DFT results

HSE06 hybrid DFT predicts that CsSrCrCl6 (P312) has a computed lowest direct bandgap of 4.34 eV.
HSE06 hybrid DFT gives TlPuSe2 (P63/mmc) a computed lowest direct bandgap of 2.55 eV.
r2SCAN meta-GGA gives CaCoOS (P63mc) a computed lowest direct bandgap of 1.32 eV.
HSE06 hybrid DFT predicts that K2Pu3O8(SeO3)2 (P-1) has a computed lowest direct bandgap of 2.74 eV.
HSE06 hybrid DFT gives Ga4SnSb2Te (I-42m) a computed lowest direct bandgap of 0.68 eV and a computed band-gap energy (incl. SOC) of 0.46 eV.
GW (G0W0@r2SCAN) predicts that Fe2TiO5 (Cmcm) has a computed lowest direct bandgap of 2.87 eV, a computed band-gap energy (incl. SOC) of 2.84 eV, a quasiparticle weight at the valence band maximum of 0.70 and a CBM quasiparticle weight Z of 0.63. When it is measured, the band gap is 2.2 eV. When Fe2TiO5 (alloy, Cmcm) is measured, the smallest direct gap is 2.16 eV (diffuse reflectance).
QSGW with the vertex gives In(OH)3 (R-3) (on the r2SCAN structure) a computed lowest direct bandgap of 6.77 eV. When In(OH)3 (Im-3) is measured, the band gap is 5.17 eV.
HSE06 hybrid DFT predicts that LiMg2InF8 (P2/c) has a computed lowest direct bandgap of 7.33 eV.
HSE06 hybrid DFT predicts that SrIn2F6 (C2/c) has a computed lowest direct bandgap of 3.90 eV and a computed band-gap energy (incl. SOC) of 3.85 eV.
r2SCAN+rVV10 gives Sc2SnSe5 (P-1) a computed lowest direct bandgap of 0.81 eV.
r2SCAN+U+rVV10 predicts that KAgFe2Br8 (P-3) has a computed lowest direct bandgap of 1.61 eV.
HSE06 hybrid DFT gives AgMgCo2F8 (Amm2) a computed lowest direct bandgap of 0.88 eV.